r²SCAN+rVV10 predicts that non-crystalline Al–B–Si–O–N (16.9 at.% Al, 16.5 at.% B, 10 at.% Si, 30 at.% O and 26.6 at.% N) (remark: a learned potential made the glass) has a longitudinal speed of sound of 7.92 km/s and a transverse speed of sound of 4.48 km/s. r²SCAN+rVV10 gives non-crystalline Si–Al–B–O (17.9 at.% Si, 9.5 at.% Al, 9.1 at.% B and 63.6 at.% O) (remark: a learned potential made the glass) a longitudinal speed of sound of 5.59 km/s and a transverse speed of sound of 3.33 km/s. MS2 gives Cu [Fm-3m] a longitudinal speed of sound of 5.17 km/s, a transverse speed of sound of 2.56 km/s and a Debye temperature of 374 K. Experimentally, Cu (Fm-3m) has a longitudinal speed of sound of 4700 m/s (typical value), a transverse speed of sound of 2.325 km/s (polycrystal, 295 K) and a Debye temperature of 310 K (fcc, 298 K).